{"formula": "orthorhombic FeO", "sg": "Ama2, No. 40", "xc": "r²SCAN+U", "largest site-resolved magnetic moment [Bohr magnetons]": 3.45, "volume magnetization μ_0M [T]": 0.00, "lowest energy among non-FM spin configurations, referenced to FM [meV per magnetic atom]": -32, "measured": "FeO (Fm-3m): ordered moment = 4.03 μB (for Fe, for the composition Fe₀.₉₉O, at 8 K, by neutron diffraction, on a powder)"}
{"formula": "monoclinic Ca2GaGeN", "sg": "P21/m, No. 11", "xc": "r2SCAN meta-GGA", "remark": "the magnetic order is undecided", "largest site-resolved magnetic moment [Bohr magnetons]": 0.02, "volume magnetization μ_0M [T]": 0.03, "absolute DOS spin polarization at E_F [%]": 56}